HISS predicts that orthorhombic V2CuRuNi2Ga2 (C222, orthorhombic) (remark: doubtful: it relaxed to a cell whose proportions differ from the given one's by over 8%) has an electronic DOS in a window of about ±0.2 eV centered on the Fermi energy of 0.386 states/eV per atom. r²SCAN predicts that tetragonal Lu5Ni2Sb (I4/mcm, tetragonal) has a volume per atom of 22.4 Å³/atom. PBEsol gives L12 TiPd3 (Pm-3m, cubic) (-2% biaxial strain in the (111) plane) a volume per atom of 14.1 Å³/atom. Experiment gives unstrained TiPd3 (Pm-3m) a volume of 13.94 Å³/atom (diffraction). r²SCAN predicts that the (111) surface of FePt2Cu (P4/mmm) (ending in FePt2Cu over FePt2Cu) has a γ_surf of 1.81 J m-2. r2SCAN+U predicts that rhombohedral Sr6ScCr(BO3)6 (R-3, rhombohedral) has a shortest B–O distance of 1.36 Å, a shortest Cr–O distance of 1.99 Å, a shortest Sc–O distance of 2.13 Å and a shortest Sr–O distance of 2.54 Å. r²SCAN gives monoclinic Sc6Pd5Ge (P2/m, monoclinic) a spectral position of the reflectivity minimum of 440 nm and a reflectivity at the dip of 26 %. PET-OMat-S (machine-learned potential) predicts that tetragonal Ti6RuRh (I4/mmm, tetragonal) has a ΔEf of -0.40 eV atom⁻¹. r2SCAN+U predicts that orthorhombic Rb3Co(NO3)Cl4 (Pnma, orthorhombic) has a shortest N–O distance of 1.25 Å, a shortest Co–Cl distance of 2.27 Å and a shortest Rb–O distance of 2.85 Å.